DFT results

Calculations on carbonyl sulphide (space group R3m) with r2SCAN+rVV10 and r2SCAN yield a most intense Raman peak of 109 cm^-1, an area % of the strongest Raman peak of 76, an absolute Raman efficiency of the dominant peak of 710 ×10⁻⁹ per cm per sr, a total Raman scattering efficiency S of 930 ×10⁻⁹ per cm per sr and a mean ε$_∞$ of 2.53.
Calculations on NbSn$_2$Se$_2$S$_4$ (space group C2/m) (+1.5% isotropic strain within the (001) plane) with rVV10 yield a density of electronic states g(E) within roughly 0.2 eV on either side of the Fermi level of 0.342 states/eV per atom, an elastic strain energy of 2.735 meV per atom and an average in-plane normal stress (+ tensile, − compressive) of 1.166 GPa.
With r2SCAN+rVV10, we obtain for the TiO2-terminated BaTiO$_3$ (001)–Pb (111) interface a vertical distance across the interface of 2.73 Å.
Calculations on Zr5Se3S (space group Cm) with r²SCAN yield a density of electronic states g(E) within roughly 0.2 eV on either side of the Fermi level of 0.625 states/eV per atom.
With r2SCAN + spin-orbit coupling, we obtain for LiBrCl$_4$ (space group P-1) a spin splitting of the valence band of 0.00 meV, a valence-band spin-splitting constant of 0.00 eV Å, a SOC-induced conduction-band spin splitting of 0.00 meV and a conduction band spin splitting parameter α$_c$ of 0.00 eV Å.
With r²SCAN, we obtain for BaAgB$_3$S$_6$ (space group Cc) an elastic modulus c$_{44}$ of 5.7 GPa, an elastic modulus c$_{55}$ of 5.8 GPa, an elastic modulus c$_{66}$ of 18.4 GPa, an elastic modulus c$_{15}$ of 7.4 GPa, an elastic modulus c$_{25}$ of 1.7 GPa and an elastic modulus c$_{35}$ of -0.4 GPa.
Calculations on V$_4$AuSiC$_2$ (space group P-6m2) with r²SCAN yield a bulk resistivity at room temperature of 40.2 μΩ-cm.
With r2SCAN+rVV10 with HSE06 band edges, we obtain for the point defect F$_{O}$ in C$_{15}$H$_{12}$Br$_2$N$_2$O$_3$ (space group Cc) (lattice site 4a (0.22 0.09 0.71), host decomposition products as atomic reservoirs) a formation energy in the 0 charge state with the Fermi level at the valence band maximum of 1.63 eV and a formation energy in the -1 charge state with the Fermi level at the valence band maximum of 4.81 eV.
Calculations on a MnSn(10-11) slab (space group P6/mmm) (7.4 Å slab) with HSE yield a calculated bandgap of 0.00 eV.
Calculations on AgMn$_4$Se$_8$ (space group F-43m) with r²SCAN yield a Fermi-level DOS projected onto Ag 4d orbitals (per eV per Ag atom) of 0.10, a Fermi-level DOS projected onto Mn 3d orbitals (per eV per Mn atom) of 0.32 and a Fermi-level DOS projected onto Se 4p orbitals (per eV per Se atom) of 0.44.
As measured, PbTiO3 (P4mm) has a volume of 12.67 Å³/atom (158 K, diffraction). With HSE, we obtain for lead(II) titanate (space group Imma) a mean atomic volume of 12.1 A^3/atom.
With r2SCAN+rVV10, we obtain for titanium oxynitrate (space group C2/m) a mean atomic volume of 12.3 A^3/atom.
With GGA-PBEsol, we obtain for SrAl2Zn2Ga2 (space group R-3m) a bulk elastic modulus of 55 GPa.
With r²SCAN, we obtain for Pd$_8$Te (space group I4/mmm) (+1% uniaxial strain parallel to [001]) a lowest q = 0 optical phonon frequency ν$_{opt}$ (minus sign if imaginary) of 59.21 cm^-1.
Calculations on ScNiGa$_5$ (space group P4/mmm) with MS1 yield a formation enthalpy of -0.50 eV per atom.
With r²SCAN, we obtain for a Ta$_5$Mo$_4$Fe(105) slab (space group P4/mmm) a work function of 4.63 eV.
With r²SCAN, we obtain for NaLi$_3$(NH$_2$)$_4$ (space group I-4) a shear modulus μ of 10.0 GPa, a Young's modulus (Y) of 26.1 GPa, a Poisson coefficient of 0.31, a density ρ of 1.25 g/cm³, a hydrostatic bulk modulus of 22.7 GPa and a Ranganathan–Ostoja-Starzewski anisotropy index of 2.4.
With r²SCAN, we obtain for Ag$_4$HgGe$_2$S$_7$ (space group Cc) an energy separation between the two highest valence bands of 0.07 eV.
With HSE06 + spin-orbit coupling, we obtain for Cu2InAlTe4 (space group I-42m) a n$_i$(600 K) of 1.8e+15 cm^-3 and a n$_i$(900 K) of 9.5e+16 cm^-3.
With HSE06+BSE, we obtain for Fr$_2$NiH$_4$ (space group I4/mmm) (at 1.5 GPa) an electron–hole binding energy of the lowest direct excitonic state of 1.672 eV, a first bright exciton energy E$_X$ of 1.900 eV and an absorption edge at α = 10 μm⁻¹ of 1.889 eV.
With r²SCAN, we obtain for sodium iron arsenide (space group P4/nmm) (calculated at 300 K) an a-axis lattice thermal conductivity of a single 100 nm grain of 4.6 W/mK, an intragranular κ$_{lat}$ along the b axis (grain size 100 nm) of 4.6 W/mK and a κ$_L$ along c in a single 100 nm grain of 1.8 W/mK.
Calculations on Sr$_4$Pd$_4$Si$_3$ (space group C2/c) with r²SCAN yield a mean net atomic charge of Sr from Bader analysis of 1.34 e, a mean net atomic charge of Pd from Bader analysis of -1.05 e and a mean net atomic charge of Si from Bader analysis of -0.39 e.
Calculations on TiV$_2$MoO$_6$ (space group R3) (+1.2% isotropic strain within the (11-20) plane) with HSE (remark: doubtful) yield a magnetic moment per atom of 0.20 μ_B/atom.
With r²SCAN, we obtain for Sr$_2$La$_6$Cu$_3$IrO$_{16}$ (space group C2/m) a ratio of bulk to shear moduli (K/G) of 3.09, a longitudinal sound velocity of 5.20 km/s, a v$_t$ of 2.47 km/s, a mean sound velocity v$_m$ of 2.78 km/s, a T$_{Debye}$ of 345 K and a minimum lattice thermal conductivity of 0.98 W/mK.
With PET-OMat-S (machine-learned potential), we obtain for MoCr$_3$Al$_2$C$_2$ (space group P3m1) an elastic tensor component C$_{44}$ of 114.4 GPa, a VRH Poisson's ratio of 0.235, a longitudinal sound speed in the polycrystalline material of 7.390 km/s, a S-wave velocity of the polycrystalline material of 4.351 km/s and a θ$_D$ from elastic constants of 631.7 K.
With r²SCAN, we obtain for Rb2MgSiTe4 (space group I-42m) a bulk elastic modulus of 18 GPa.
Calculations on VCu (space group P4/nmm) (at 16 GPa) with GGA-PBEsol yield a density of electronic states g(E) within roughly 0.2 eV on either side of the Fermi level of 1.088 states/eV per atom and an average Fermi velocity of 2.453 10⁵ m/s.
With r2SCAN+U, we obtain for MgFeF$_4$ (space group P-1) a formation enthalpy of -3.12 eV per atom.
With PBEsol + spin-orbit coupling, we obtain for indium monoantimonide-IV (space group Cmcm) a phonon cutoff energy of 18 meV.
Calculations on Zr5Ge3O (space group P63/mcm) with r²SCAN (remark: metallic, and in good metals electrons carry most of the heat) yield a ratio of bulk to shear moduli (K/G) of 1.63, a longitudinal sound velocity of 6.13 km/s, a v$_t$ of 3.56 km/s, a mean sound velocity v$_m$ of 3.95 km/s, a T$_{Debye}$ of 455 K and a minimum lattice thermal conductivity of 1.1 W/mK.
With r2SCAN+D4, we obtain for Ta$_2$Sb$_3$S$_4$ (space group P-3m1) a calculated bandgap of 0.00 eV.
Calculations on Y$_2$Au$_3$Zn$_6$ (space group P-62m) with r²SCAN yield a ρ × λ (worst axis) of 19.6 ×10⁻¹⁶ Ω m².